Calculated properties

Formula & Space group & System & Method & Volume per atom [Å^3/atom] & measured \\
\hline
m-Nb$_{12}$O$_{29}$ & - & +1.6% (100) biaxial strain & r2SCAN meta-GGA & 14.3 & unstrained Nb12O29 (C2/m): volume 13.96 Å³/atom (diffraction) \\
AlNSCl3 & P21/c & - & r2SCAN+rVV10 & 23.5 & - \\
Ir$_3$Au & No. 65 & - & DFT-LDA & 14.5 & - \\
SrCu4Sb2 & R-3m & - & r2SCAN+SOC & 19.4 & - \\
TiP4 & C2/m & - & PET-OMat-S (machine-learned potential) & 17.2 & - \\
Ba2ZrTiN4 & P4mm & - & r2SCAN meta-GGA & 17.1 & - \\
Ni$_5$Al & No. 189 & - & r2SCAN meta-GGA & 10.8 & - \\
CaZrSeO$_6$ & No. 149 & -0.8% (11$\bar{2}$0) biaxial strain & HSE06 hybrid DFT & 12.8 & - \\
NiAs-type BaO & - & - & DFT (PBEsol) & 20.1 & - \\
TaNbAu8 & Cmmm & - & r2SCAN meta-GGA & 17.5 & - \\
Au2CuAl & P4/mmm & - & DFT (PBEsol) & 14.9 & - \\
YMo$_2$Ga$_4$ & No. 139 & - & r2SCAN meta-GGA & 16.8 & - \\
Nb$_3$N$_4$ & No. 139 & - & r2SCAN meta-GGA & 11.2 & - \\
C & Fd-3m & +2.4% uniaxial strain along [111] & GFN1-xTB (tight binding) & 5.7 & unstrained C (Fd-3m): volume 5.67 Å³/atom (diffraction) \\
chalcopyrite CuAlSe$_2$ & No. 122 & -2% (100) biaxial strain & r2SCAN meta-GGA & 21.2 & unstrained CuAlSe2 (I-42d): volume 21.54 Å³/atom (diffraction) \\
NaSc2SbO6 & R3 & - & r2SCAN meta-GGA & 12.1 & - \\
Rb$_4$EuBr$_6$ & No. 167 & - & r2SCAN+rVV10 & 37.5 & - \\
Mo$_3$WO$_{12}$ & No. 1 & +3% (001) biaxial strain & HSE06 hybrid DFT & 13.6 & - \\
C6H6O4 & P21 & at 2 GPa & r2SCAN+D3(BJ) & 8.2 & C6H6O4 (P21) at ambient pressure: volume 9.73 Å³/atom (173 K, diffraction) \\
Ti$_3$WGa$_2$ & No. 123 & - & r2SCAN meta-GGA & 15.8 & - \\
InGaBi2 & P-4m2 & - & DFT (PBEsol) & 27.5 & - \\
PtAuAg2 & P-6m2 & - & r2SCAN meta-GGA & 16.7 & - \\
ZrTe$_2$S & No. 11 & - & r2SCAN+D3(BJ) & 26.7 & - \\
Zr$_2$FeIr & No. 123 & - & r2SCAN meta-GGA & 17.1 & - \\